DFT results

(0001) ilmenite magnesium metastannate surface by DFT-r2SCAN → surface IP 6.22 eV
A15 trichromium silicide by optB88-vdW → local spin moment on Cr 0.00 μB
Ti0.487Zr0.513S2 (P-3m1), chemically disordered alloy by r²SCAN+rVV10 → ΔH_f -1.64 eV atom⁻¹
Sr2BiVO6 (Cmc21) by DFT-r2SCAN → net magnetic moment μ 0.00 Bohr magnetons per atom
stannite-type copper cobalt tin sulphide, temperature: 300 K by DFT-r2SCAN → lattice thermal conductivity along the a axis 10 W/(m K), κ_L along b 10 W/(m K), lattice part of the thermal conductivity along c 9.6 W/(m K); vs experiment: thermal conductivity 4.2 W/(m K) (polycrystal, 97% dense, 298 K, laser flash with Dulong-Petit heat capacity)
NaBa2AgO4 (P4/mmm), temperature: 600 K by DFT-r2SCAN → 50% quantile of the κ_L-weighted phonon frequency distribution for a 100 nm grain size 76 cm^-1, 90% quantile of the κ_L-weighted phonon frequency distribution for a 100 nm grain size 296 cm^-1
UFeS3 (Cmcm) by DFT (LDA) → near-Fermi-level density of states (DOS, window half-width ≈ 0.2 eV) 1.417 states/eV per atom, spin polarization near E_F 84.14 %, largest atomic spin magnetic moment 1.576 μB
LaCuZr2N4 (Cmcm) by DFT-r2SCAN → hole effective mass along the c axis 0.56 mₑ, effective hole mass parallel to a 0.79 mₑ, b-axis hole effective mass 2.0 mₑ
La4GaBiO (Cmcm) by r²SCAN+rVV10 → ρλ along the worst axis 49.2 ×10⁻¹⁶ Ω m², spin polarization of the current 18 %
Ca3CuAl3Si2 (P-62m) by MACE-MPA-0 (machine-learned potential) → lowest ω_opt(Γ) (< 0 if imaginary) 73.18 cm^-1
Y10OsAl3 (P63/mmc), 189Os Mössbauer spectroscopy by DFT-r2SCAN → isomer shift δ at the Os site referred to the iridium-189 source -2.44 mm/s
(001) Fe2Pd6Ag surface (C2/m), 7.6 Å slab by DFT-r2SCAN → near-Fermi-level density of states (DOS, window half-width ≈ 0.2 eV) 0.575 states/eV per atom, spin polarization near E_F -56.51 %, largest atomic spin magnetic moment 3.612 μB
ordered Sn0.125Ge0.75Si0.125 (Cm), Sb(Ge) defect (site 4 of 12), 1/36 substitution by DFT-r2SCAN → near-Fermi-level density of states (DOS, window half-width ≈ 0.4 eV) 0.129 states/eV per atom
Sb2SSeTe (C2/m), (100)-plane biaxial strain: -1% by PBEsol+D3 → calculated band-gap energy 0.00 eV
VRh on SiGe(110) by r²SCAN with HSE06 band edges (remark: this method failed its lab check) → barrier height Φ_Bn 0.72 eV, barrier height Φ_Bp 0.31 eV
MnNiSb6 (C2/m) by DFT-r2SCAN → minimum nickel–antimony bond distance d_min 2.57 angstrom, minimum manganese–antimony bond distance d_min 2.67 angstrom
CsCuScCl5 (C2/c) by r²SCAN+rVV10 → DOS-weighted average of E − E_VBM over occupied Cl 3p states -3.69 eV
(210) L12 yttrium trialuminide surface (Pm-3m) by DFT-r2SCAN → workfunction 3.39 eV
Mg12PdIn3 (P4/mmm) by DFT-r2SCAN → width of the hyperbolic frequency range 0.00 eV, mean imaginary part of the interband dielectric function from 800 to 2500 nm 59
LaPd2Au3 (P6/mmm) by DFT-r2SCAN → ρλ along the worst axis 29.9 ×10⁻¹⁶ Ω m²
K3CaPu2O6 (C2/m) by DFT-r2SCAN → ΔH_f -2.74 eV atom⁻¹
TiAu2 (I4/mmm), +2.4% biaxial strain in the (100) plane by DFT-r2SCAN → lowest ω_opt(Γ) (< 0 if imaginary) 108.2 cm^-1
Zr6FeAl2 (P-62m) by DFT-PBEsol → ρ_calc 6.22 g/cm^3, decomposition energy ΔE_d (compound minus competing phases) 11 meV/atom, Fermi-level density of states 1.21 per eV per atom
La2ZrO5 (Pnma), electrons by HSE06 + spin-orbit coupling → Seebeck coefficient S at T = 900 K and doping concentration 1e+18 cm⁻³ -752 μV/K, Seebeck coefficient S at T = 900 K and doping concentration 1e+19 cm⁻³ -554 μV/K, Seebeck coefficient S at T = 900 K and doping concentration 1e+20 cm⁻³ -356 μV/K, Seebeck coefficient S at T = 900 K and doping concentration 1e+21 cm⁻³ -157 μV/K